At the PBEsol level, Au2S (space group Pn-3m) (ε = +1.6% along [111], all other strain components zero) shows a calculated band gap of 2.0 eV.
At the HSE06 level, VS3 (space group P21/m) shows a calculated band gap of 0.0 eV.
According to r²SCAN, PrPdIn (space group P-62m) (remark: 4f levels left out) has a calculated band gap of 0.0 eV.
According to r²SCAN, Mn2CoGa (space group F-43m) (biaxially strained by +3.6% in the (001) plane) has a calculated band gap of 0.0 eV. Experiment gives unstrained Mn2CoGa (F-43m) a band gap of 0 eV (metallic, no gap).
At the HSE06 level, K2GeSi (space group P23) shows a calculated band gap of 1.5 eV.
At the HSE06 level, MnGa2TeO8 (space group Cmmm) shows a calculated band gap of 3.0 eV.
According to HSE06, Ba6AgAu2N (space group R3) has a calculated band gap of 0.0 eV.
According to HSEsol, Cs3Ag2Cl3IBr (space group I-4m2) has a calculated band gap of 2.7 eV.
At the Hartree-Fock level, Ga2Al5As2Sb5 (space group R3m) (-1.2% strain applied along the [0001] axis) shows a calculated band gap of 6.1 eV.
According to PBEsol, Al3P2Sb (space group P3m1) (-1.6% strain applied along the [11-20] axis) has a calculated band gap of 0.0 eV.
According to GW (G0W0 from r2SCAN), RuGa2 (space group Fddd) (biaxially strained by +1% in the (001) plane) has a calculated band gap of 1.0 eV. In the lab, unstrained RuGa2 (Fddd) shows a band gap of 0.42 eV.
At the PBEsol level, TiPt2Al4 (space group R-3m) ((11-20) in-plane biaxial strain of +1.5%, no out-of-plane cell relaxation) shows a calculated band gap of 0.0 eV.
According to r²SCAN, AgZn3GaS5 (space group P1) has a calculated band gap of 2.2 eV.
According to r2SCANh, NaTaI6 (space group C2/m) ((010) in-plane biaxial strain of +2%, no out-of-plane cell relaxation) has a calculated band gap of 1.8 eV.
At the HSE06 level, SmRu2CP (space group Cmcm) (remark: 4f levels left out) shows a calculated band gap of 0.0 eV.
At the HSE06 level, Sn(BF4)I (space group C2/m) shows a calculated band gap of 4.1 eV.
According to r2SCAN+rVV10, La4As3Se (space group Pmmm) has a calculated band gap of 0.0 eV.
At the HSE06 level, Sr2Zn2As3 (space group C2/m) shows a calculated band gap of 0.7 eV.
According to r²SCAN, La2Ti2O7 (space group P21) has a calculated band gap of 3.3 eV. In the lab, it shows a band gap of 3.8 eV (monoclinic perovskite).
According to HSE06, BaLaS2F (space group P4/nmm) has a calculated band gap of 1.3 eV.
According to HSE06, DyRuAsO (space group P4/nmm) (remark: 4f levels left out) has a calculated band gap of 0.0 eV.
According to HSE06, ZrSeTe (space group I212121) has a calculated band gap of 1.7 eV.
According to HSE06, CsZnI3 (space group Cmc21) has a calculated band gap of 4.1 eV.
At the HSE06 level, WSe2 (space group P-6m2) shows a calculated band gap of 1.6 eV. Experimentally, WSe2 (2H) has a band gap of 1.2 eV (indirect, bulk, approximate).